According to r2SCAN+rVV10, under hydrostatic pressure, Si16Sb8As30Te9 (P-3) has a bulk modulus under hydrostatic pressure of 22 GPa. At the r2SCAN level, the potassium calcium rhodium arsenide KCaRh4As4 (Cmmm) shows an energy of formation of -0.7 eV per atom. According to r2SCAN, CSVW (R3m) has an energy of formation of -0.4 eV per atom. Experimentally, Pb (Fm-3m) has a bulk modulus of 41 GPa. At the PBEsol level, Pb (Fm-3m) shows a bulk modulus of 47 GPa. At the r2SCAN level, the nickel cadmium hydride Ni3CdH (Pm-3m) shows a density of 9.32 g/cm³, an energy above competing phases of 50 meV/atom, a cohesive energy of 3.44 eV/atom and a states at Fermi level of 0.89 per eV per atom. At the PBEsol, fully quasi-harmonic level, half-Heusler ZrIrAs (F-43m) shows a mean linear thermal expansion at 300 K in the full quasi-harmonic approximation by PBEsol of 7.1 10⁻⁶/K. At the r2SCAN+U level, the cesium nickel palladium fluoride Cs2NiPdF6 (R-3m) shows a density of 5.39 g/cm³ and an energy above competing phases of 19 meV/atom. At the HSE06 level, Br2GeLa2 (P-3m1) shows a calculated least direct gap of 0.81 eV. At the r2SCANh level, Mg3ZnS4 (I-42m) shows an energy of formation of -1.5 eV per atom. Experiment gives Li2S4SiSr (I-42m) a band gap of 3.94 eV (tetragonal). At the HSE06 level, Li2S4SiSr (I-42m) shows a calculated band gap of 3.8 eV. According to PBE, GeBi2Te4 (I-4m2) has a lowest optical phonon at the zone centre (negative if imaginary) of -99.70 cm⁻¹. At the PBEsol level, the barium copper iodide Ba2Cu2I (P-6m2) shows a ratio of the highest to the lowest resistivity by direction of 25.77, a phonon-limited resistivity at 300 K along the best direction of 38.17 μΩ cm and a resistivity at 300 K of a square wire 8 nm wide of 52.2 μΩ cm. At the PBEsol level, C2Hf2NNb (P3m1) shows a lowest optical phonon at the zone centre (negative if imaginary) of 109.1 cm⁻¹, a resistivity from phonons at 300 K (in the basal plane) of 39.06 μΩ cm, a resistivity from phonons at 300 K (along c) of 44.96 μΩ cm, an electron-phonon coupling constant λ of 0.768 and an electrons' mean free path at 300 K of 3.742 nm. According to HSE06, GdOPZn (R-3m) has a volume of 17 Å³ per atom. According to r2SCAN+rVV10, the tantalum fluoride TaF3 (P-62m) has an energy of formation of -2.6 eV per atom. At the PBE level, intermetallic Mg2In5Ga (P4mm) shows a shear modulus of 7 GPa and a Young's modulus of 21 GPa. At the r2SCAN level, intermetallic ScPt2In (I4/mmm) shows a calculated band gap of 0.0 eV. According to r2SCAN, a (0001) slab of tin phosphide SnP3 (R-3m) has a surface energy of 0.2 J/m². As measured, AsSBr (phase not stated) has a band gap of 2.5 eV (thermal gap from conductivity, conductivity versus temperature). According to HSE06+D3, AsSBr (Pna21) has a calculated band gap of 2.9 eV. According to r2SCAN, the indium aluminum gallium oxide InAl2GaO6 (R3) has a mean electron mass of 0.33 electron masses. In the lab, unstrained In (I4/mmm) shows a = 3.215, c = 4.932 Å (diffraction). In the lab, unstrained In (face-centred tetragonal, I4/mmm) shows a density of 7.3 g/cm³ (293.2 K). At the PBEsol level, face-centered tetragonal In ((110)-plane biaxial strain: +1.5%) shows a lattice constant a of 3.345 Å, a lattice constant c of 4.558 Å, a density of 7.486 g/cm³, a mean distance to the nearest neighbour of 3.242 Å, a shortest distance from In to its first shell of neighbours of 3.242 Å and a longest distance from In to its first shell of neighbours of 3.345 Å. At the MACE-MPA-0 (machine-learned potential) level, Fe_Mn in manganese boride MnB2 (P6/mmm) (1 of 8 replaced) shows a substitution energy of 0.8 eV. At the vdW-DF level, As4Ga3In3N2 (Pm) shows an energy of formation of -0.1 eV per atom. At the spin-polarised G₀W₀@r2SCAN (with PBE+U's spin-orbit coupling added) level, the potassium nickel chromium fluoride KNiCrF6 (F-43m) (start: r²SCAN) shows a band gap by G0W0 from r2SCAN with spin-orbit coupling of 5.81 eV, a splitting of the conduction edge between the spins by G0W0 from r2SCAN with spin-orbit coupling of 0.76 eV and a margin from the conduction edge up to the lowest empty d level by G0W0 from r2SCAN with spin-orbit coupling of 0.00 eV.